First-principles data

AsCu$_3$Se$_4$ [No. 215], substitutional P impurity at the Se site, doped with 25% phosphorus by MS-B86bl → electronic DOS in a window of about ±0.4 eV centered on the Fermi energy 0.458 states/eV per atom
Ga2Al4P3Sb3 [P-4m2], -3.6% biaxial strain in the (001) plane by r2SCAN → calculated bandgap energy 0.5 eV
Fe$_{13}$Re$_3$ [No. 38] by r2SCAN → density ρ 10.91 g/cc, decomposition energy (negative if stable) 50 meV per atom, cohesive energy 5.15 eV/atom, N(E$_F$) 0.50 per eV per atom
SrCdP2O7 [P21/c] by r2SCAN → energy above the convex hull 0.0 meV per atom, cohesive energy 5.27 eV/atom, density ρ 4.12 g/cc
Ge$_3$Sr$_5$ [No. 140] by HSE06+SOC → intrinsic S$_{aa}$(300 K) 61 μV K⁻¹, intrinsic S$_{aa}$(600 K) 26 μV K⁻¹, intrinsic S$_{aa}$(900 K) -13 μV K⁻¹, intrinsic c-axis thermopower at 300 K -35 μV K⁻¹, intrinsic c-axis thermopower at 600 K -37 μV K⁻¹, intrinsic c-axis thermopower at 900 K -33 μV K⁻¹
Co$_{10}$CrGe$_5$Mn$_4$ [No. 166] by r2SCAN → Cr-site V$_{zz}$ -0.76 ×10²¹ V/m², asymmetry parameter of the electric field gradient at Cr 0.00, Cr NQCC (absolute value) 2.74 MHz, highest Cr NQR frequency 1.37 MHz
InTe [No. 160], holes by r²SCAN+SOC (remark: The undoped crystal's own electrons and holes change the coefficient by 10 μV/K or more up to 10¹⁸ per cm³ at 900 K, and the second set's often at heavier doping and lower temperature too. Those values hang on the gap, and on giving electrons and holes the same relaxation time. r2SCAN usually makes a gap too narrow. HSE06 gives these bands a gap of 0.90 eV) → (PF/τ)_max (300 K) 3.3 ×10¹⁰ W/(m K² s), (PF/τ)_max (600 K) 8.6 ×10¹⁰ W/(m K² s), (PF/τ)_max (900 K) 15 ×10¹⁰ W/(m K² s)
Ba$_3$Ca$_2$N$_6$Si$_2$ [No. 15], substitutional Li impurity at the Ca site by r²SCAN with HSE06 band edges (remark: further charges may be stable) → acceptor level (-/0) above E$_v$ 0.42 eV, acceptor level (-/0) below E$_c$ 2.22 eV
PtTaTe$_2$ [No. 14] by r²SCAN+rVV10 → ΔH$_f$ -0.4 eV/atom
CrMg$_6$MnO$_8$ [No. 123] by r²SCAN+U → daylight transmittance of a 10 nm film 97 %, energy width ΔE of the hyperbolic window 0.35 eV, avg. Im ε$_{inter}$ for λ from 800 to 2500 nm 1.5
Pb5S3Se2 [C2/m], (110) surface, 8.0 Å film by PET-OMat-S (machine-learned potential) → γ$_{surf}$ 0.3 J m⁻²
HgS [No. 160] by LDA → V/N 25 Å³ per atom [measured: HgS (F-43m): volume 25.05 Å³/atom (diffraction)]
RhIr6Pt [P4/mmm] by r2SCAN → average Bader charge of Rh 0.18 e, average Bader charge of Ir -0.01 e, average Bader charge of Pt -0.14 e
LiRuSbTi [No. 216] by PBEsol → lowest optical phonon frequency at Γ (imaginary shown as negative) 198.1 cm-1, mean electronic dielectric constant ε$_∞$ 20.65, polarization-averaged long-wavelength refractive index 4.545, birefringence (n$_e$ − n$_o$) 0.000
CrSi$_2$ [No. 70] by r2SCAN → c-axis hole effective mass 0.61 mₑ, hole effective mass along b 1.8 mₑ, m$_h$* along a 3.9 mₑ [measured: CrSi2 (C40, P6222): hole mass 5 m_e (along c), hole mass 3 m_e (in the basal plane)]
Mg2Pd [I4/mcm] by HSE06 → calculated bandgap energy 0.0 eV